Simulation summary

Li2MnO2 (space group P-3m1) by harmonic phonons (r2SCAN, with PBE+U's Born charges) → CV(298 K) from r2SCAN harmonic phonons 94.0 J/(mol K)
Ba2TiO4 (dibarium titanate) (space group C2/m) by r2SCAN, harmonic → band-edge frequency ratio f_upper/f_lower of the first phononic bandgap calculated with r2SCAN (1 if no gap exists) 1.04, vibrational zero-point energy at the r²SCAN level 53.9 meV per atom, S_vib(298 K, r2SCAN) 189.0 J/(mol K); vs lab value: Ba2TiO4 (P21/c): standard entropy 196.65 J/(mol K) (298 K)
hcp elemental ruthenium (Ru) by DFT (PBEsol) → frequency of the lowest Γ-point optical mode (negative values denote imaginary frequencies) 196.2 cm-1, direction-averaged CLTE at room temperature 5.825 ×10⁻⁶ K⁻¹, CTE perpendicular to c at room temperature 5.247 ×10⁻⁶ K⁻¹, linear thermal expansion coefficient parallel to the c axis at room temperature 6.982 ×10⁻⁶ K⁻¹, thermodynamic Grüneisen parameter γth at room temperature 2.089, Cp at room temperature 23.78 J/(mol K); vs lab value: linear thermal expansion coefficient 6.7 10⁻⁶/K (polycrystal, 273 to 373 K), linear thermal expansion coefficient 6.7 10⁻⁶/K (hcp, in the basal plane, 300 K), linear thermal expansion coefficient 8.63 10⁻⁶/K (hexagonal, along c, 298 K), heat capacity 24.1 J/(mol K) (298.15 K, evaluated compilation)
RbPd5P3 (space group Cmcm) by a learned potential, quasi-harmonic to first order, at constant pressure, on a structure that the potential relaxed and DFT didn't → heat capacity at constant pressure at 300 K by a learned potential 215.1 J/(mol K)
Th6Pd5Au3 (space group R3) by PET-MAD, harmonic, on a structure that the potential relaxed and DFT didn't → edge ratio ν_high/ν_low of the lowest-lying vibrational band gap predicted by an ML potential (1 for a gapless spectrum) 1, ZPE (MLIP) 14.9 meV per atom, vibrational entropy at 298 K from a machine-learning potential 717 J/(mol K)
NiNb3S6 (space group P6_322), double counting: fixed, kelvin: 600 by PBEsol+DMFT at 600 K with a fixed double counting → share of the density of states projected onto magnetic ions at the poorer gap edge in dynamical mean-field theory (0 if there is no gap or a wide band sets it) 0.0 %, electronic heat capacity coefficient by DMFT 42 mJ/(mol K²)
Ti6CuAgN2 (space group Pmmn) by PET-MAD, harmonic (on a structure that the potential relaxed and DFT didn't) → edge ratio ν_high/ν_low of the lowest-lying vibrational band gap predicted by an ML potential (1 for a gapless spectrum) 1.08, ZPE (MLIP) 51.1 meV per atom, vibrational entropy at 298 K from a machine-learning potential 240 J/(mol K), MLIP harmonic CV(298 K) 211 J/(mol K)
CsRbPdC2 (space group P3m1) by DFT (PBEsol) → direction-averaged CLTE at room temperature 20.28 ×10⁻⁶ K⁻¹, thermodynamic Grüneisen parameter γth at room temperature 1.177, Cp at room temperature 107.95 J/(mol K), entropy at 298.15 K 187.80 J/(mol K)
Nd3Eu3B5O15 (space group P63mc) by a learned potential, quasi-harmonic to first order, at constant pressure, on a structure that the potential relaxed and DFT didn't → heat capacity at constant pressure at 300 K by a learned potential 447 J/(mol K)
TiInN2 (space group P4/mmm) by DFT (PBEsol) → direction-averaged CLTE at room temperature 12.37 ×10⁻⁶ K⁻¹, thermodynamic Grüneisen parameter γth at room temperature 2.547, Cp at room temperature 85.48 J/(mol K), entropy at 298.15 K 89.52 J/(mol K)
RuRh3Ga4 (space group Im-3m) by PBEsol, harmonic → ω_upper/ω_lower for the first phonon band gap (PBEsol, 1 if none) 1, zero-point vibrational energy calculated with PBEsol 31.6 meV per atom, S_vib (298 K, PBEsol) 255.2 J/(mol K), vibrational heat capacity at 298 K from PBEsol harmonic phonon calculations 188.0 J/(mol K)
B1 hafnium(III) nitride (HfN) by DFT (PBEsol) → direction-averaged CLTE at room temperature 6.040 ×10⁻⁶ K⁻¹, thermodynamic Grüneisen parameter γth at room temperature 1.832, Cp at room temperature 40.00 J/(mol K), entropy at 298.15 K 44.10 J/(mol K); vs lab value: linear thermal expansion coefficient 6.9 10⁻⁶/K (cubic B1, 273 to 1273 K), heat capacity 39.4 J/(mol K) (298.15 K), standard entropy 45.66 J/(mol K) (298 K)